Simulation summary

Compound; Space group; System; Theory; Result; observed
magnesium boron nitride; P-6m2; -; r²SCAN+rVV10; V/N 12.3 Å3/atom; Mg3BN3 (P63/mmc): volume = 12.46 Å³/atom (diffraction)
Pt3Cu3Al2; Pn-3m; -; DFT-PBE; net magnetic moment μ 0.00 μ_B/atom; -
Sn4As3; R-3m; -; DFT (r2SCAN); electron-phonon resistivity at 300 K along the direction of highest conductivity 18.31 μΩ cm; -
half-Heusler ScNiSb; F-43m; +0.75% (001) biaxial strain; hybrid DFT (HSE06); calculated direct gap E_g,dir 1.653 eV; -
WMo3Se2Te6; P-6m2; -; WC; calculated band gap 0.42 eV; -
thallium oxyfluoride; Imm2; -; DFT (r2SCAN); V/N 13.6 Å3/atom; -
Cs3TlBr4; I41/amd; -; r²SCAN+rVV10; net magnetic moment μ 0.00 μ_B/atom; -
sodium hydroxide; R3m; -; PBE0; ΔE_f -1.33 eV/atom; NaOH (α, Cmcm): formation enthalpy = -426.6 kJ/mol (298 K)